La2SiO5 (I41/amd); r²SCAN; formation energy -3.31 eV per atom
Mg₂ScLa₅ (I4/mmm, No. 139); r²SCAN; formation energy 0.02 eV per atom
Ta₂YLaO₈ (C2, No. 5); LAK (remark: doubtful: it includes the strain energy of another functional's geometry); formation energy -3.64 eV per atom
Co₅Ta₄Sb₅ (I-4, No. 82); r²SCAN; formation energy -0.31 eV per atom
Np₂K₂O₇ (Imma, No. 74); r2SCAN+U; formation energy -2.82 eV per atom; vs experiment: Np2K2O7 (phase not stated): formation enthalpy = -2932 kJ/mol (298.15 K)
double half-Heusler InNi₂Ti₂Sb; r²SCAN; formation energy -0.55 eV per atom
C₂NbMo₃ (P-3m1, No. 164); HSE06; formation energy -0.26 eV per atom
PbSr₅S₆ (C2/m, No. 12); r2SCAN+rVV10; formation energy -2.19 eV per atom
RbN₂ (Immm, No. 71); r²SCAN; formation energy -0.20 eV per atom
CuZn₂Mg₃ (Cmmm, No. 65); GGA-PBEsol; formation energy -0.06 eV per atom
HfPdCu (I4mm); LDA (remark: doubtful: it includes the strain energy of another functional's geometry); formation energy -0.55 eV per atom
Mo₃Nb₂Ti (Cmmm, No. 65); BEEF-vdW; formation energy -0.10 eV per atom
silver bismuth sulfide (R-3m, No. 166); GGA-PBEsol; formation energy -0.26 eV per atom; vs experiment: AgBiS2 (phase not stated): formation enthalpy = -118.6 kJ/mol (298 K, EMF)
In₂Rh₄LaCa (P-6m2, No. 187); r²SCAN; formation energy -0.53 eV per atom
calcium molybdate (I4₁/amd, No. 141); r²SCAN; formation energy -2.71 eV per atom; vs experiment: CaMoO4 (I41/a): formation enthalpy = -2.671 eV/atom (298 K, Kubaschewski's thermochemical tables)
Bi₄In₂CaSr₂ (C2/m, No. 12); r2SCAN+rVV10; formation energy -0.70 eV per atom
SnIn₂Sr₂ (C2/m, No. 12); r²SCAN; formation energy -0.59 eV per atom
stannite SnHgCu₂Te₄; r2SCAN+rVV10; formation energy -0.16 eV per atom
AlGe (Cmc21); HSE06 (remark: doubtful: it includes the strain energy of another functional's geometry); formation energy 0.06 eV per atom
ZrB12 (Fm-3m); r2SCANh; formation energy -0.22 eV per atom
Sn₂InAgBr₆ (R3, No. 146); r2SCAN+rVV10; formation energy -0.68 eV per atom
AlB2-type zirconium diboride; r²SCAN; formation energy -1.06 eV per atom; vs experiment: formation enthalpy = -324 kJ/mol (298 K)
Ga₃Pt₂La (Cmcm, No. 63); r²SCAN; formation energy -0.86 eV per atom
Ca₂SiSe₄ (Pnma, No. 62); r²SCAN; formation energy -1.55 eV per atom
Gd2SnI2 (P-3m1); r2SCAN+rVV10; formation energy -1.28 eV per atom
V₃In₂Ag₃O₁₂ (Ia-3d, No. 230); r2SCAN+U; formation energy -1.79 eV per atom
ordered Zr₀.₇₅Ti₀.₂₅S₂ (R-3m, No. 166); GGA-PBEsol; formation energy -1.52 eV per atom
Zr2SiN4 (Fd-3m); r²SCAN; formation energy -1.32 eV per atom
ordered Rb₀.₅Na₀.₅GaH₄ (R-3, No. 148); r²SCAN; formation energy -0.21 eV per atom
ordered CdS₀.₂₅Se₀.₅Te₀.₂₅ (I-42m, No. 121); r2SCAN-L; formation energy -0.68 eV per atom
Hg₃Be₃S₄Se₂ (P3m1, No. 156); vdW-DF3-opt2; formation energy -0.50 eV per atom
AlNi₄Ca₄ (C2/m, No. 12); LDA (remark: doubtful: it includes the strain energy of another functional's geometry); formation energy -0.22 eV per atom